orthorhombic CdZnC₂N₄ [I2₁2₁2₁, #24], temperature: 300 / PET-OMAD, anharmonic (SCPH), at 300 K, on a structure that the potential relaxed and DFT didn't / MLIP-based SCPH volume V at room temperature: 14.80 Å³ per atom / MLP-based SCPH phonon entropy Sph at room temperature: 164.0 J/(mol K)
orthorhombic BeTi₃B₅ [Amm2, #38], temperature: 300 / PET-OMAD, anharmonic (SCPH), at 300 K, on a structure that the potential relaxed and DFT didn't / MLIP-based SCPH volume V at room temperature: 8.85 Å³ per atom / MLP-based SCPH phonon entropy Sph at room temperature: 90.9 J/(mol K)
FeVO4 [F-43m], temperature: 300 / PET-OMat, anharmonic (SCPH), at 300 K, on a structure that the potential relaxed and DFT didn't / MLIP-based SCPH volume V at room temperature: 23.86 Å³ per atom / MLP-based SCPH phonon entropy Sph at room temperature: 133.2 J/(mol K); vs expt.: FeVO4 (Cmcm): volume = 11.86 Å³/atom (diffraction)
Hf2NbIn [P4/mmm], temperature: 300 / PET-MAD, anharmonic (SCPH), at 300 K, on a structure that the potential relaxed and DFT didn't / MLIP-based SCPH volume V at room temperature: 21.04 Å³ per atom / MLP-based SCPH phonon entropy Sph at room temperature: 164.0 J/(mol K)
orthorhombic Ag₃PSe₄ [Pmn2₁, #31], temperature: 300 / PET-OMAD, anharmonic (SCPH), at 300 K, on a structure that the potential relaxed and DFT didn't / MLIP-based SCPH volume V at room temperature: 23.68 Å³ per atom / MLP-based SCPH phonon entropy Sph at room temperature: 338.4 J/(mol K)
tetragonal CdMgI₄ [I4̄, #82], temperature: 300 / PET-OMat, anharmonic (SCPH), at 300 K, on a structure that the potential relaxed and DFT didn't / MLIP-based SCPH volume V at room temperature: 49.72 Å³ per atom / MLP-based SCPH phonon entropy Sph at room temperature: 322.8 J/(mol K)
trigonal Cd₄Mg₇Ag₂I₁₈Br₆ [P312, #149], temperature: 300 / PET-OMAD, anharmonic (SCPH), at 300 K, on a structure that the potential relaxed and DFT didn't / MLIP-based SCPH volume V at room temperature: 32.57 Å³ per atom / MLP-based SCPH phonon entropy Sph at room temperature: 1769 J/(mol K)
tetragonal Bi₂PdCa [P4/nmm, #129], temperature: 300 / PET-OMAD, anharmonic (SCPH), at 300 K, on a structure that the potential relaxed and DFT didn't / MLIP-based SCPH volume V at room temperature: 25.70 Å³ per atom / MLP-based SCPH phonon entropy Sph at room temperature: 190.0 J/(mol K)
tetragonal CoNdSi₃ [I4mm, #107], temperature: 300 / PET-OMat, anharmonic (SCPH), at 300 K, on a structure that the potential relaxed and DFT didn't / MLIP-based SCPH volume V at room temperature: 16.59 Å³ per atom / MLP-based SCPH phonon entropy Sph at room temperature: 133.5 J/(mol K)
tetragonal strontium peroxide (SrO2) [I4/mmm, #139], temperature: 300 / PET-MAD, anharmonic (SCPH), at 300 K, on a structure that the potential relaxed and DFT didn't / MLIP-based SCPH volume V at room temperature: 14.28 Å³ per atom / MLP-based SCPH phonon entropy Sph at room temperature: 78.3 J/(mol K); vs expt.: volume = 13.76 Å³/atom (diffraction), standard entropy = 13 cal/(mol K) (single crystal, 298 K)
tetragonal Pd₁₂P₂H₅ [P4mm, #99], temperature: 300 / PET-MAD, anharmonic (SCPH), at 300 K, on a structure that the potential relaxed and DFT didn't / MLIP-based SCPH volume V at room temperature: 11.98 Å³ per atom / MLP-based SCPH phonon entropy Sph at room temperature: 545 J/(mol K)
tetragonal Ca₃BN₃ [P4/mmm, #123], temperature: 300 / PET-MAD, anharmonic (SCPH), at 300 K, on a structure that the potential relaxed and DFT didn't / MLIP-based SCPH volume V at room temperature: 14.80 Å³ per atom / MLP-based SCPH phonon entropy Sph at room temperature: 134.4 J/(mol K); vs expt.: volume = 14.78 Å³/atom (diffraction)